First-principles data

Calculations on Mn₂La₂Ge₂N in C2/m with r²SCAN yield an unsigned quadrupole coupling constant (QCC) of Mn of 34.2 MHz, a highest-frequency Mn NQR line of 10.2 MHz, an electric field gradient Vzz at Ge of 12.5 ×10²¹ V/m², a Ge quadrupolar asymmetry parameter ηQ of 0.07, an unsigned quadrupole coupling constant (QCC) of Ge of 59.2 MHz and a highest-frequency Ge NQR line of 9.86 MHz.
Calculations on CaCo3Si2 in P6/mmm with r²SCAN yield a reflectance (λ = 450 nm) of 41 %, a reflectance (λ = 550 nm) of 52 %, a reflectance (λ = 633 nm) of 56 % and a reflectance (λ = 650 nm) of 58 %.
Calculations on In₉Ir₄La₁₁ in Cmmm with r²SCAN yield a mean Bader charge on lanthanum atoms of 1.29 e, a mean Bader charge on iridium atoms of -1.69 e and a mean Bader charge on indium atoms of -0.83 e.
Calculations on Sc3CoIr2 in P-3m1 with r²SCAN yield a maximum ρλ over the transport axes of 26.6 ×10⁻¹⁶ Ω m².
With r²SCAN+U, we obtain for PuNaCs₂Cl₆ in I4/m a Cs 5p PDOS per atom integrated over occupied states of 6.0, an occupied Cs 5p band centre relative to the VBM of -7.70 eV, a Pu 6d PDOS per atom integrated over occupied states of 1.9, a Pu 5f PDOS per atom integrated over occupied states of 5.2, an occupied Pu 5f band centre relative to the VBM of -0.54 eV and a Cl 3p PDOS per atom integrated over occupied states of 5.6.
With r²SCAN, we obtain for the (11-20) surface of Ag3NSeO3 in R3c (ending in Ag over O) a specific surface energy of 0.48 J/m^2.
Calculations on Al on Ge's site in CaGeSiO5 in C2/c (in the growth that favours it most) with r²SCAN with HSE06 band edges (remark: further charges may be stable) yield a defect formation energy ΔHD,q (q = -1, EF = EV) of 2.91 eV.
With r²SCAN, we obtain for Nb₂B₃ in Cmcm a g(EF) of 0.27 per eV per atom.
With r²SCAN, we obtain for CaCuAl4 in Cmcm a density ρ of 3.28 g cm⁻³, an energy relative to competing phases of 24 meV atom⁻¹, a cohesive energy of 3.67 eV/atom and a total density of states (TDOS) at EF of 0.24 per eV per atom.
With r²SCAN+rVV10, we obtain for CdS in Pmmn (remark: without LO-TO splitting) a highest optical phonon frequency at Γ of 336 1/cm. Measurements on CdS (F-43m) find a highest zone-centre phonon of 246 cm⁻¹ (film, 4.1 nm, 100 K, in situ resonant Raman).
With r²SCAN, we obtain for a substitutional Cd impurity at the Ga site in rhombohedral GaLaO₃ in R3̄c (1 in 6) a total magnetization of the cell of 1 μB and a highest spin moment of any atom of 0.129 μB.
With r²SCAN+rVV10 shifted to the HSE06 gap, we obtain for Mo₂WTe₆ in P6̄m2 a calculated absorption onset energy minus bandgap of 0.19 eV, a photon energy hν at the 10 per micron onset of direct absorption of 1.55 eV, an α_dir(589 nm) of 30 per μm and an ideal solar conversion efficiency of a 0.5 micron thick PV cell without phonon-assisted absorption of 29.0 %.
With r²SCAN, we obtain for kurgantaite SrCaB₅O₉Cl·H₂O a compression modulus of 85 GPa.
With r²SCAN, we obtain for AgYCaSe₃ in Cmcm a calculated minimum direct band gap of 1.90 eV.
Calculations on GaAlNP in P1 (+2.25% uniaxial strain along [100]) with PET-MAD-S 1.6 (machine-learned potential) (remark: without LO-TO splitting) yield a highest optical phonon frequency at Γ of 679 1/cm.
With r²SCAN, we obtain for NbInSrO₅ in C2/c (remark: has imaginary modes; without LO-TO splitting) a highest optical phonon frequency at Γ of 851 1/cm.